DFT results

According to r2SCAN, hafnium replacing tantalum (Hf_{Ta}) in Ta₂MgBa₃O₉ (space group #164) (1 in 6) has a cell spin magnetic moment of 1 μ_B and a highest spin magnetic moment among all atomic sites of 0.129 μ_B.
According to r²SCAN with HSE06 band edges, carbon replacing nitrogen (C_{N}) in Mo₂Sr₅N₇ (space group #2) (site 2i at 0.03 0.55 0.82) has a number of unpaired spins in charge state 0 of 1 and a number of unpaired spins in charge state -1 of 0.00.
According to r2SCAN, In₂Mg₄Ac (space group #166) has an average volume of actinium atoms by Bader partitioning of 30.8 Å3, an average volume of magnesium atoms by Bader partitioning of 10.6 Å3 and an average volume of indium atoms by Bader partitioning of 55.9 Å3.
According to r²SCAN+rVV10, Sn₂La₅NTe (space group #123) has a bulk modulus of elasticity of 61.8 GPa.
At the HSE06 level, a neutral oxygen vacancy (V_{O}) (site 3 of 4) in CrMgP₂O₇ (space group #5) (33-atom cell, from the pure elements) shows a defect formation energy of 4.5 eV.
At the r²SCAN with HSE06 band edges level, a native neodymium interstitial (Ndᵢ) in matlockite-type NdOCl (in the growth that favours it most) shows a defect formation enthalpy with the Fermi energy at midgap of 3.41 eV.
At the r2SCAN level, Li₁₂Na₃FrGe₄O₁₆ (space group #87) shows a main component Vzz of the EFG tensor at Fr of -1.91 ×10²¹ V/m², an EFG asymmetry parameter η at the Fr site of 0.00, a main component Vzz of the EFG tensor at Ge of 3.53 ×10²¹ V/m², an EFG asymmetry parameter η at the Ge site of 0.08, a magnitude of the Ge quadrupole coupling constant of 16.7 MHz and a highest Ge NQR frequency of 2.79 MHz.
At the r2SCAN level, InMgGe (space group #189) shows an unscreened Drude ħω_p of 5.15 eV, a lowest unscreened intraband plasma energy over electric-field directions of 4.33 eV, a lowest plasmon frequency of 13.08 eV, a plasmonic figure of merit −ε′/ε″ at 633 nm of 0.32, a solar-weighted absorptance of an optically thick sample of 30 % and a T_vis of a 10 nm film of 9 %.
Measurements on TaS2 (Fmm2) find a volume of 35.06 Å³/atom (diffraction). According to r²SCAN+D3(BJ), TaS₂ (space group #166) has an average volume per atom of 20 A^3/atom.
At the r²SCAN with HSE06 band edges level, a native oxygen interstitial (Oᵢ) in ordered In₁.₅Al₀.₅O₃ (space group #148) (in the growth that favours it most) (remark: further charges may be stable) shows a defect formation enthalpy with the Fermi energy at midgap of 2.92 eV.
According to r²SCAN with HSE06 band edges, molybdenum replacing arsenic (Mo_{As}) in Mg₂AsN₃ (space group #36) has a donor level (0/+) above Ev of 2.37 eV, a donor level (0/+) below Ec of 1.73 eV and an acceptor level (-/0) above Ev of 3.89 eV.
At the r2SCAN level, Hf6AlP2 (space group P-62m) shows a formation energy of -0.8 eV per atom.